Simulation summary

Calculations on 1L-YOI/1L-Mo0.25W0.75Te2 with r²SCAN+rVV10 with HSE06 band edges yield a conduction band discontinuity ΔEc (positive if higher in YOI) of 1.16 eV.
Calculations on tetragonal TlAgCaF6 (space group P42nm) with r2SCAN meta-GGA yield an energy separation ΔE to the next valence band of 0.00 eV.
Calculations on tetragonal Hf3Ni4 (space group I4/mmm) with r²SCAN+rVV10 yield an average volume per atom of 14.9 Å³/atom.
Calculations on a vacancy on the Ba sublattice (V_Ba) in monoclinic Ba3P2Se8 (space group P21/c) (Wyckoff position 4e at (0.42, 0.52, 0.33)) with r²SCAN+rVV10 with HSE06 band edges (remark: further charges may be stable) yield a zero-phonon line (ZPL) for electron capture at q = -1 of 1.36 eV, a Franck–Condon shift for electron capture at charge -1 of 0.76 eV, an average vibrational quantum for electron capture by a centre of charge -1 of 25 meV, a classical NMP barrier (e⁻ capture, initial charge state -1) of 0.12 eV, a free-to-bound emission peak (radiative electron capture, initial q = -1) of 0.60 eV and a spectral width of the emission at room temperature (e⁻ capture, initial q = -1) of 0.48 eV.
Calculations on tetragonal Sc4TiNi5 (space group P4/mmm) with r2SCAN meta-GGA yield a bulk modulus B of 125 GPa.
With r²SCAN+rVV10, we obtain for monoclinic RbAg3Te2 (space group C2/m) (remark: elastically unstable) a C11 of 60.6 GPa, a C12 of 14.4 GPa, a C13 of 23.1 GPa, a C22 of 61.6 GPa, a C23 of 21.8 GPa and a C33 of 40.4 GPa.
Calculations on demicheleite-(Cl) (BiSCl) (space group Pnma) (on the r2SCAN+rVV10 structure) with QSGW yield a calculated minimum direct band gap of 3.30 eV. In the lab, it shows a band gap of 1.9 eV (powder).
Calculations on rhombohedral SrInB2O6 (space group R-3) with r2SCAN meta-GGA yield a density of states N(E) averaged over approximately EF ± 0.2 eV of 0.571 states/eV per atom.